{"formula": "tetragonal CeC2", "sg": "I4/mmm", "xc": "r2SCAN+D3", "local spin moment on Ce [Bohr magnetons]": 0.70, "observed": "ordered moment = 1.74 μB (for Ce, 5 K, neutron powder diffraction)"}
{"formula": "Ga4Sb3As", "sg": "I-42m", "case": "hole transport", "xc": "HSE06 + SOC", "maximum S²σ/τ at 600 K for abs(S) ≥ 100 μV/K [×10¹⁰ W/(m K² s)]": 15, "maximum S²σ/τ at 900 K for abs(S) ≥ 100 μV/K [×10¹⁰ W/(m K² s)]": 33}
{"formula": "C14H12Br2CoO6", "sg": "C2/c", "xc": "r2SCAN+rVV10", "mean Co Bader volume [Å^3]": 9.0, "mean H Bader volume [Å^3]": 5.0, "mean C Bader volume [Å^3]": 9.9, "mean O Bader volume [Å^3]": 14.7, "mean Br Bader volume [Å^3]": 37.2}
{"formula": "BaF4", "sg": "P21/m", "xc": "r2SCAN meta-GGA", "CBM effective mass [m_0]": 3.60}
{"formula": "TiPdNiGa", "sg": "F-43m", "xc": "DFT-LDA", "wavenumber of the lowest-lying optical phonon at the Brillouin zone centre (negative if imaginary) [1/cm]": 89.64}
{"formula": "CsNaB2Br8", "sg": "P-3", "xc": "r2SCAN+rVV10", "energy spacing of the two uppermost valence bands [eV]": 0.00}
{"formula": "SrPd2Zn3", "sg": "Cmcm", "xc": "r2SCAN meta-GGA", "450 nm reflectance [%]": 56, "550 nm reflectance [%]": 61, "633 nm reflectance [%]": 63, "650 nm reflectance [%]": 64}
{"formula": "Ag5VS4F2", "sg": "Amm2", "case": "(010) surface, outermost layer Ag2F, subsurface S, from the bulk band edges", "xc": "r2SCAN meta-GGA", "surface ionization potential (IP) [eV]": 5.9}
{"formula": "Ba2MgReN4", "sg": "P21/m", "case": "at 600 K", "xc": "r2SCAN meta-GGA", "frequency at which the normalised accumulated lattice thermal conductivity reaches 50% [1/cm]": 44, "frequency at which the normalised accumulated lattice thermal conductivity reaches 90% [1/cm]": 122}
{"formula": "V9S8", "sg": "P1", "xc": "r2SCAN meta-GGA", "T_N [K]": 807, "magnetic ordering temperature in the mean-field approximation [K]": 1580}
{"formula": "ScCuGe", "sg": "Pnma", "xc": "r2SCAN meta-GGA", "incompressibility [GPa]": 114}
{"formula": "Rb2LuCuCl6", "sg": "Fm-3m", "xc": "r2SCAN+rVV10 shifted to the HSE06 gap", "direct-transition absorption onset at α = 10 × 10⁴ cm⁻¹ [eV]": 5.04, "direct-transition absorption coefficient α(589 nm) [per μm]": 0.00, "ideal solar cell efficiency for a 0.5 μm thick absorber with direct absorption only [%]": 0.0}
{"formula": "Ca3Ni2Zn4", "sg": "C2/m", "xc": "r2SCAN meta-GGA", "44 component of the elastic stiffness tensor in Voigt notation [GPa]": 18.1, "55 component of the elastic stiffness tensor in Voigt notation [GPa]": 10.1, "66 component of the elastic stiffness tensor in Voigt notation [GPa]": 29.8, "15 component of the elastic stiffness tensor in Voigt notation [GPa]": 2.1, "25 component of the elastic stiffness tensor in Voigt notation [GPa]": 2.6, "35 component of the elastic stiffness tensor in Voigt notation [GPa]": -6.2}
{"formula": "KNbO(P2O7)", "sg": "P21/c", "xc": "r2SCAN meta-GGA", "remark": "without LO-TO splitting", "highest optical phonon frequency at Γ [1/cm]": 1291}
{"formula": "CeAgGe", "sg": "P63mc", "xc": "r2SCAN meta-GGA", "E above hull [meV/atom]": 0.0, "E_coh per atom [eV/atom]": 4.22, "mass per unit volume [g/cc]": 7.67}
{"formula": "C16H19ClO2S", "sg": "P-1", "xc": "r2SCAN+rVV10", "electron effective mass for density of states calculations [m_0]": 3.6, "effective density of states in the conduction band at room temperature [per cm³]": 1.7e+20, "splitting between the lowest and second-lowest conduction bands [eV]": 0.11, "valence-band hole effective mass [m_0]": 11, "DOS effective mass m*_DOS (holes) [m_0]": 10, "valence-band effective DOS at room temperature [per cm³]": 8e+20}
{"formula": "CoAlB", "sg": "Cmcm", "xc": "r2SCAN meta-GGA", "volume per atom [Å3/atom]": 10}
{"formula": "CoNiGeSi", "sg": "Pmc21", "xc": "r2SCAN+rVV10", "volume per atom [Å3/atom]": 12}
{"formula": "MgZnSe2", "sg": "P-4m2", "case": "sheared by +2.25% between the [100] and [001] axes", "xc": "r2SCAN+D4", "calculated electronic band gap [eV]": 2.4}
{"formula": "Be2PH", "sg": "Pmc21", "xc": "an NMR calculation (GIPAW in r2SCAN-L, calibrated on measured shifts)", "³¹P chemical shift [ppm]": -456}
{"formula": "Ga4AlN2P3", "sg": "R3m", "xc": "PET-MAD-S 1.6 (machine-learned potential)", "VRH shear modulus G [GPa]": 59.24, "isotropic Young's modulus in the Voigt–Reuss–Hill (VRH) scheme [GPa]": 149.8, "elastic modulus C11 [GPa]": 182.3, "elastic modulus C12 [GPa]": 63.04, "elastic modulus C13 [GPa]": 57.64, "elastic modulus C33 [GPa]": 239.1}
{"formula": "MgGeTe2", "sg": "R-3m", "xc": "GGA-PBEsol", "elastic modulus C33 [GPa]": 80.66, "elastic modulus C44 [GPa]": 37.18, "Voigt-Reuss-Hill Poisson ratio ν_VRH": 0.255, "longitudinal sound speed in the polycrystalline material [km/s]": 4.104, "transverse sound velocity v_t of the polycrystalline aggregate [km/s]": 2.355, "Debye characteristic temperature from elastic data [K]": 262.8}
{"formula": "BaSn2O3", "sg": "Cmcm", "xc": "AM05", "remark": "doubtful: it includes the strain energy of another functional's geometry", "formation energy per atom [eV/atom]": -1.8}
{"formula": "Sr2CaPbS4", "sg": "P2/m", "case": "Al substituting for Pb, 25% Al", "xc": "HSE06 hybrid DFT", "calculated width of the largest electronic gap close to E_F [eV]": 2.301, "calculated ε(lowest unoccupied) − ε(highest occupied) [eV]": 0.000}